{"formula": "trigonal TiSnS2Se2", "sg": "P3m1, #156", "xc": "HSE06+D3(BJ)", "calculated largest energy gap near the Fermi level [eV]": 0.800, "calculated HOMO-LUMO energy gap ΔEHL [eV]": 0.800}
{"formula": "rhombohedral HgZn5Te6", "sg": "R3, #146", "case": "gallium on the zinc site (Ga_Zn) (site 1 of 3), site fraction 1/10", "xc": "DFT-HSE06", "calculated largest energy gap near the Fermi level [eV]": 1.230, "calculated HOMO-LUMO energy gap ΔEHL [eV]": 0.000}
{"formula": "Sr3SiO5", "sg": "P4/ncc", "case": "Ge substituting for O (4-fold site), 1 in 20", "xc": "TASK", "calculated largest energy gap near the Fermi level [eV]": 2.476, "calculated HOMO-LUMO energy gap ΔEHL [eV]": 2.476}
{"formula": "TiSi2-type RuAl2", "case": "thallium on the aluminum site (Tl_Al), 3.12% Tl-doped", "lab value": "undoped RuAl2 (Fddd): band gap = 0.3 eV (polycrystal, 95% dense, Arrhenius fit of resistivity above 500 K)", "xc": "GW (G0W0 from r²SCAN)", "remark": "doubtful", "calculated largest energy gap near the Fermi level [eV]": 0.911, "calculated HOMO-LUMO energy gap ΔEHL [eV]": 0.911}
{"formula": "hexagonal InGaO3", "case": "molybdenum on the indium site (Mo_In), site fraction 1/6", "lab value": "undoped InGaO3 (β-Ga2O3 type, C2/m): band gap = 3.3 eV (approximate)", "xc": "TASK", "calculated largest energy gap near the Fermi level [eV]": 2.106, "calculated HOMO-LUMO energy gap ΔEHL [eV]": 0.620}
{"formula": "orthorhombic Na3Ca2TaO6", "sg": "Fddd, #70", "case": "chlorine on the oxygen site (Cl_O) (site 1 of 2), site fraction 1/12", "xc": "r²SCAN+rVV10", "calculated largest energy gap near the Fermi level [eV]": 3.882, "calculated HOMO-LUMO energy gap ΔEHL [eV]": 0.216}
{"formula": "triclinic Cu4Zn2Si2TeSe7", "sg": "P1, #1", "case": "two widely spaced dopants", "xc": "DFT-HSE06", "calculated largest energy gap near the Fermi level [eV]": 1.677, "calculated HOMO-LUMO energy gap ΔEHL [eV]": 1.677, "pair interaction energy E_int (negative values indicate attraction) [eV]": -0.036}
{"formula": "orthorhombic Li2MgBr4", "sg": "Cmmm, #65", "case": "iodine on the bromine site (I_Br) (5-fold site), 6.25% I-doped", "xc": "DFT (LDA)", "calculated largest energy gap near the Fermi level [eV]": 4.238, "calculated HOMO-LUMO energy gap ΔEHL [eV]": 4.238}
{"formula": "AgInSTe", "sg": "I212121", "case": "Al substituting for In, 1 in 8", "xc": "WC", "calculated largest energy gap near the Fermi level [eV]": 0.372, "calculated HOMO-LUMO energy gap ΔEHL [eV]": 0.372}
{"formula": "thortveitite (scandium disilicate)", "case": "iridium on the silicon site (Ir_Si), site fraction 1/8", "xc": "DFT-HSE06", "calculated largest energy gap near the Fermi level [eV]": 2.516, "calculated HOMO-LUMO energy gap ΔEHL [eV]": 2.516, "total spin moment ms of the cell [μB]": 1, "highest spin moment of any atom [μB]": 0.486}
{"formula": "scheelite-type calcium molybdate", "sg": "I4_1/a, #88", "case": "iron on the calcium site (Fe_Ca), site fraction 1/4", "lab value": "undoped CaMoO4 (tetragonal scheelite, I41/a): band gap = 4.5 eV (single crystal, optical absorption)", "xc": "evGW0@r²SCAN", "calculated largest energy gap near the Fermi level [eV]": 3.401, "calculated HOMO-LUMO energy gap ΔEHL [eV]": 3.401}
{"formula": "GaAl5N5P", "sg": "Cm", "case": "C substituting for N (site 2 of 5), 1 in 15", "xc": "DSH", "remark": "doubtful", "calculated largest energy gap near the Fermi level [eV]": 0.986, "total spin moment ms of the cell [μB]": 0.000, "highest spin moment of any atom [μB]": 0.000}